First-principles data

| Crystal | Symmetry | System | Functional | Remark | Result | observed |
|---|---|---|---|---|---|---|
| MoW2 | I4/mmm | at the lattice parameters of NbW2 | PET-OMAD-S (machine-learned potential) | - | lowest zone-center optical phonon frequency (negative if imaginary) 130.6 cm⁻¹ | - |
| TlAl2F7 | Pmma | - | r2SCAN+rVV10 | - | volume 13.7 Å³ per atom | - |
| LaPbTe2 | P4/mmm | - | LDA | - | volume 32.6 Å³ per atom | - |
| SrAl4 | I4/mmm | - | PBE | - | volume 22.4 Å³ per atom | - |
| Hf2Pt2In | P4/mbm | - | PBE | - | density 14.65 g/cm³; formation energy with respect to competing phases -18 meV atom⁻¹; cohesive energy 6.15 eV/atom; electronic density of states at the Fermi level N(EF) 0.44 per eV per atom | - |
| CsCu3Se2 | C2 | - | HSE06 | - | volume 34.2 Å³ per atom | - |
| germanium containing 10^19.9 gallium atoms per cm³ and grown at 850 °C | - | - | HSE with exchange set by host (25% Si, 33% Ge) | an upper limit | log10 of the compensating charge density in cm⁻³ 12 | - |
| sodium antimony disulfide | C2/m | - | r2SCAN | - | E_form -0.78 eV/atom | - |
| InAlSe2 | I4/mcm | - | HSE06 | - | theoretical electronic band gap 0.12 eV | - |
| Al2NP | P3m1 | (11-20) surface, 7.0 Å film | HSEsol | - | theoretical direct gap Eg,dir 2.338 eV | - |
| Zr | Fm-3m | - | PBEsol | - | average DOS within approximately ±0.2 eV of the Fermi level 1.426 states/eV per atom; average Fermi velocity 5.074 10⁵ m/s; Drude plasma energy ħω_p averaged over directions 6.890 eV; ρ0λ averaged over transport directions 5.684 10⁻¹⁶ Ω m² | - |
| UAsN | I4/mmm | - | r2SCAN+rVV10 | - | density 10.09 g/cm³; formation energy with respect to competing phases -6 meV atom⁻¹; cohesive energy 5.94 eV/atom; electronic density of states at the Fermi level N(EF) 0.71 per eV per atom | - |
| Mo5AlSi9 | I4 | nonmagnetic calculation | r2SCAN | - | volume 13.5 Å³ per atom | - |
| L10 TiGa | - | - | PET-OMAD-S (machine-learned potential) | without LO-TO splitting | ω_max(Γ) 262 cm⁻¹ | - |
| rhombohedral Sb | R-3m | -2.25% biaxial strain in the (10-10) plane | PBEsol | doubtful | electron-phonon coupling constant λ 0.212; electron mean free path λ (300 K) 23.16 nm | - |
| Li2Sn | P63/mmc | - | PBEsol | - | average DOS within approximately ±0.2 eV of the Fermi level 0.290 states/eV per atom | - |
| Cs2Cu2TiS4 | P42/mcm | - | PBE | - | density 4.14 g/cm³; cohesive energy 3.97 eV/atom | - |
| Ba2PdUO6 | I4/m | - | r2SCAN+rVV10 | - | total magnetic moment per atom 0.00 Bohr magnetons per atom | - |
| B1 lithium chloride | - | - | r2SCAN | - | theoretical electronic band gap 7.31 eV | band gap = 9.4 eV |
| Sr2Co2O5 | P4/nbm | double counting: following, kelvin: 600 | PBEsol+DMFT at 600 K, paramagnetic | - | DMFT-calculated electronic gap of the paramagnet 1.8 eV; largest screened local moment along one axis from paramagnetic DMFT 3.6 μB; largest instantaneous local magnetic moment along one axis from DMFT 3.65 μB | - |
| yttrium oxybromide | R-3m | temperature: 300, mass of: Y, mass: 132.0 | Boltzmann equation in r2SCAN+rVV10, with Y's mass set to 132 | - | average lattice thermal conductivity at room temperature (BTE, r2SCAN) with the atomic mass of one element changed 11.33 W m-1 K-1; lattice thermal conductivity along the most conductive direction at room temperature (BTE, r2SCAN, atomic mass of one element changed) 16.20 W m-1 K-1; minimum over directions of the lattice thermal conductivity κl at room temperature from r2SCAN Boltzmann transport with mass substitution on one element 1.59 W m-1 K-1; κ_lat anisotropy ratio (max/min) at room temperature from the r2SCAN phonon BTE with mass substitution on a single element 10.17; direction-averaged κL at room temperature without isotope scattering (r2SCAN phonon BTE, modified atomic mass for one element) 11.51 W m-1 K-1; r²SCAN BTE mode-averaged phonon linewidth normalized by frequency at room temperature with mass substitution on one element 1.1 % | - |
| cubic lithium iodide | - | - | rSCAN | - | theoretical electronic band gap 4.96 eV | band gap = 6.1 eV (rock salt, mostly low-temperature values) |
| W4O11Cl2 | P3m1 | - | r2SCAN | - | density 4.78 g/cm³; cohesive energy 6.00 eV/atom | - |
| Mn2IrPt | P4/mmm | - | r2SCAN | - | total magnetic moment per atom 0.00 Bohr magnetons per atom | - |